crystal; symmetry; method; remark; result; observed
melt-quenched amorphous Al0.61Si0.26Ta0.13Ox; -; r2SCAN+rVV10; a learned potential made the glass; "clamped-ion relative permittivity 2.84; ε(0) 7.97"; -
CdZn3S4; P-43m, cubic; hybrid DFT (HSE06); -; computed bandgap energy 3.0 eV; Cd0.25Zn0.75S (alloy, P63mc): band gap 3.2 eV (film, optical absorption)